Simulation summary

formula	space group	system	experimental value	theory	remark	result
Ag2AlSnS4	I-4, tetragonal	-	-	r2SCAN	-	total spin mag. moment incl. SO coupling 0.98 μB per formula unit
Ba3V2O8	R-3m	N on O's site, site 6c at 0 0 0.33	-	r2SCAN with HSE06 band edges	further charges may be stable	number of unpaired electrons in the +3 charge state 0.00; number of unpaired electrons in the +2 charge state 1; number of unpaired electrons in the +1 charge state 0.00; number of unpaired electrons in the 0 charge state 1; number of unpaired electrons in the -1 charge state 0.00
InNbO3	P21/c, monoclinic	-	-	r2SCAN	-	E_form -2.3 eV/atom
La4PdO7	C2/m	+1% uniaxial strain along [001]	unstrained La4PdO7 (C2/m): volume = 15.51 Å³/atom (diffraction)	r2SCAN	-	cell volume per atom 16 Å³/atom
Cu3Ag	P-1	-	-	r2SCAN	-	stiffness matrix element C44 47.4 GPa; stiffness matrix element C55 54.3 GPa; stiffness matrix element C66 30.2 GPa; stiffness matrix element C14 7.0 GPa; stiffness matrix element C15 -12.0 GPa; stiffness matrix element C16 21.4 GPa
Y3Mg3IrCu2	P-62m, hexagonal	-	-	r2SCAN	-	L* value 81; color coordinate a* 0.00; CIELAB b* 15; chroma in the CIE L*a*b* colour space 15
Ga4Al3As3Sb4	R3m	-	-	PBEsol	-	frequency of the lowest Γ-point optical mode (negative values denote imaginary frequencies) 28.81 cm-1
Pt5Ag	Cmmm, orthorhombic	-	-	SevenNet-l3i5 (machine-learned potential)	-	frequency of the lowest Γ-point optical mode (negative values denote imaginary frequencies) 83.15 cm-1
MnFeNiSi	F-43m, cubic	-	-	r2SCAN	-	Drude plasma energy ħΩ_p 4.57 eV; √⟨v_F²⟩ 5.43 ×10⁵ m/s; interconnect figure of merit ρλ 13.2 ×10⁻¹⁶ Ω m²; transport spin polarization 100 %
Sc2Si	Pnma, orthorhombic	-	-	r2SCAN	-	ρ_calc 3.33 g/cm^3; energy relative to competing phases 68 meV/atom; E_coh per atom 4.89 eV/atom; DOS(EF) 0.39 per eV per atom
ZnGa8Al2	C2/m, monoclinic	-	-	r2SCAN	-	bulk modulus B 61 GPa
BaLaZnRuO6	P1, triclinic	-	-	HSE06	-	theoretical Eg (direct) 2.68 eV